- BaMn2PN in #63: DFT-HSE06 calculated Eg (direct) 1.18 eV
- TeS2O8 in #2: DFT-HSE06 calculated Eg (direct) 5.59 eV, calculated electronic band gap Eg with SOC included 5.28 eV
- LiInSiO4 in Pnma: DFT-HSE06 calculated Eg (direct) 5.10 eV, calculated electronic band gap Eg with SOC included 5.08 eV
- GaAlAsP in #24: DFT-HSE06 calculated Eg (direct) 2.21 eV
- CsNaIn2Te4 in #124: r2SCAN+rVV10 calculated Eg (direct) 1.19 eV
- VOCl in Pmmn: r2SCANh calculated Eg (direct) 2.36 eV [expt.: band gap = 2.0 eV (orthorhombic layered oxyhalide (FeOCl type), optical absorption)]
- BaPb2BrF5 in #129: DFT-r2SCAN calculated Eg (direct) 3.95 eV, calculated electronic band gap Eg with SOC included 3.46 eV
- RbKCdBr4 in P21/m: r2SCAN+rVV10 calculated Eg (direct) 3.72 eV
- (NO2)PF6 in #65: r2SCAN+rVV10 calculated Eg (direct) 3.83 eV
- Na3Tl3PbCl8 in #166: r2SCAN+rVV10 calculated Eg (direct) 3.71 eV, calculated electronic band gap Eg with SOC included 3.07 eV
- Ag6Mg3P4S16 in Pc: DFT-HSE06 calculated Eg (direct) 3.20 eV
- Rb2Li2CaBr6 in #12: DFT-HSE06 calculated Eg (direct) 5.48 eV, calculated electronic band gap Eg with SOC included 5.41 eV
- K2NaAlAs2 in Ibam: DFT-HSE06 calculated Eg (direct) 2.17 eV, calculated electronic band gap Eg with SOC included 1.95 eV
- Li4CoAlO6 in #5: DFT-HSE06 calculated Eg (direct) 2.16 eV
- Bi3InSn2Se8 in #12: r2SCAN+rVV10 calculated Eg (direct) 0.56 eV, calculated electronic band gap Eg with SOC included 0.00 eV
- Ba2YbCmO6 in #225: DFT-r2SCAN calculated Eg (direct) 0.16 eV
- zinc-blende aluminium phosphide: DFT-r2SCAN calculated Eg (direct) 3.90 eV [expt.: smallest direct gap = 3.55 eV (300 K)]
- Al2(HPO3)3·4H2O in #4: DFT-HSE06 calculated Eg (direct) 7.83 eV, calculated electronic band gap Eg with SOC included 7.80 eV
- CaAgVO4 in #63, non-spin-polarized: r2SCAN+U calculated Eg (direct) 2.70 eV
- Cs2NaBiCl6 (caesium sodium bismuth chloride) in #225: B3LYP calculated Eg (direct) 5.16 eV
- CaHoCuSe3 in #63: DFT-r2SCAN (remark: 4f levels left out) calculated Eg (direct) 1.52 eV
- CsTlI2 in #123: DFT-HSE06 calculated Eg (direct) 3.84 eV, calculated electronic band gap Eg with SOC included 2.93 eV, calculated min. direct gap (incl. SOC) 3.31 eV
- PuIBrF in #160: DFT-HSE06 calculated Eg (direct) 2.68 eV
- CsK2Mn(PO4)2 in #12: DFT-HSE06 calculated Eg (direct) 3.49 eV
- HfGeO4 (hafnium germanate) in #63: r2SCANh calculated Eg (direct) 4.89 eV, calculated density 6.77 g/cm3, formation energy with respect to competing phases 160 meV per atom
- TiVF6 in Fm-3m: r2SCAN+U calculated Eg (direct) 0.81 eV
- CrTeBr in #109: DFT-HSE06 calculated Eg (direct) 1.77 eV
- RaCo(SO4)2 in #2: r2SCAN+U calculated Eg (direct) 3.81 eV, calculated electronic band gap Eg with SOC included 3.78 eV
- Ac2SeF4 in #166: DFT-HSE06 calculated Eg (direct) 4.74 eV, calculated electronic band gap Eg with SOC included 4.56 eV, calculated min. direct gap (incl. SOC) 4.56 eV
- MgZn3Te4 in I-42m: DFT-HSE06 calculated Eg (direct) 2.39 eV [expt.: MgZn3Te4 (alloy, F-43m): band gap = 2.4 eV (UV-vis-NIR transmittance)]
- RbGeB3O7 in Pna21: DFT-HSE06 calculated Eg (direct) 6.70 eV, calculated electronic band gap Eg with SOC included 6.70 eV
- PbInPuCl6 in #163: DFT-HSE06 calculated Eg (direct) 3.11 eV